Simulation summary

Formula, Space group, Case, Theory, Result, observed
AsI3, P-1, -, r2SCAN+D4, volume 39 Å³ per atom, AsI3 (R-3): volume 40.19 Å³/atom (diffraction)
TiAl, I41/amd, -, LDA, volume 15 Å³ per atom, -
NaCl-type CuBr, -, -, revPBE+D3(BJ), calculated band gap 0.2 eV, CuBr (F-43m): band gap 3.08 eV (direct)
BiAsSeTe2, R3m, -, PBE+D3(BJ), lowest optical phonon at the zone centre (negative if imaginary) 47.09 cm⁻¹, -
Bi(CN2)F, Pmmm, -, HSE06, volume 19 Å³ per atom, -
HfTiNi2, Amm2, -, r2SCAN, calculated band gap 0.0 eV, -
2H-WSSe, P63mc, "sheet, 2 layers", r2SCAN+D3(BJ), cleavage energy 0.5 J/m², -
HgVO3, P-1, -, r2SCAN+rVV10, density 7.26 g/cm³; energy above competing phases 43 meV/atom; cohesive energy 4.71 eV/atom, -
Ni5PtZn2, P-4m2, -, r2SCAN, density 10.94 g/cm³; energy above competing phases 43 meV/atom; cohesive energy 4.16 eV/atom; states at Fermi level 0.73 per eV per atom, -
LaIr3B2, P6/mmm, -, r2SCAN+rVV10, volume 14 Å³ per atom, volume 13.82 Å³/atom (diffraction)
NbFeGa, P-62m, -, r2SCAN, formation energy -0.2 eV per atom, -
Rb2ZrSe3, Cmcm, -, r2SCAN+rVV10, density 4.07 g/cm³; cohesive energy 4.21 eV/atom, -